Task: estimate the r2SCAN result for Sr$_3$P$_2$O$_2$S$_6$ (#164).
Answer: m*$_{DOS}$ (electrons) 0.59 m₀, CB effective density of states at 300 K 1.1e+19 per cm³, energy separation to the next conduction band 0.97 eV, hole mass 0.79 m₀, density-of-states mass m$_d$* for holes 1.3 m₀ and N$_V$ (300 K) 3.6e+19 per cm³

Q: What does r2SCAN give for NiSi on AlP(110)?
A: The γ$_{int}$ is 1.41 J/m^2.

Task: estimate the PBEsol result for RbPdO$_6$Br (#149) (remark: without LO-TO splitting).
Answer: highest phonon wavenumber at q = 0 (without LO–TO splitting) 651 1/cm

Q: What does r2SCAN give for a Sc$_5$Pt$_9$Si$_7$(12-31) slab (#174)?
A: The surface energy σ is 1.7 J/m^2.

Q: What does r2SCAN give for Gd$_2$Pd$_2$In (#127)?
A: The elastic stiffness constant C$_{11}$ is 126 GPa, the elastic stiffness constant C$_{12}$ is 72.3 GPa, the elastic stiffness constant C$_{13}$ is 72.5 GPa, the elastic stiffness constant C$_{33}$ is 118 GPa, the elastic stiffness constant C$_{44}$ is 42.8 GPa and the elastic stiffness constant C$_{66}$ is 41.0 GPa.

Q: What does r2SCAN+rVV10 give for Tl$_2$Hg$_3$S$_4$ (#15)?
A: The mean atomic volume is 25 Å³/atom.
In experiments on it, the volume is 25.07 Å³/atom (293 K, diffraction).

Task: estimate the r2SCAN result for HfCrGe (#62).
Answer: mean Hf Bader volume 15.1 Å3, mean Cr Bader volume 13.6 Å3 and mean Ge Bader volume 21.3 Å3

Task: estimate the SevenNet-l3i5 (machine-learned potential) result for ScAgZn2 (Fm-3m).
Answer: mean atomic volume 17 Å³/atom

Task: estimate the PBEsol result for Ho$_5$Pt$_3$ (#130).
Answer: mean atomic volume 23 Å³/atom

Task: estimate the r2SCAN+rVV10 result for BiNi2Te2 (R-3m).
Answer: real part of the relative permittivity at 633 nm -4.0 and imaginary relative permittivity (2nk) at 633 nm 14

Q: What does r2SCAN+rVV10 give for YScTe$_2$ (#164)?
A: The modulus of rigidity (G) is 36.0 GPa, the Young's modulus is 91.7 GPa, the transverse contraction ratio is 0.27, the crystal density is 5.91 g cm⁻³, the modulus of hydrostatic compression is 65.6 GPa and the universal elastic anisotropy index is 1.6.

Q: What does r2SCAN+U shifted to the HSE06 gap give for KMgVF$_6$ (#74)?
A: The direct absorption edge (α = 1 μm⁻¹) is 6.37 eV, the calculated excess of the optical onset over the energy gap is 2.62 eV, the direct absorption edge (α = 10 μm⁻¹) is 6.42 eV, the optical absorption coefficient for vertical transitions at a wavelength of 589 nm is 0.00 per μm and the ideal solar conversion efficiency of a 0.5 micron thick PV cell without phonon-assisted absorption is 0.0 %.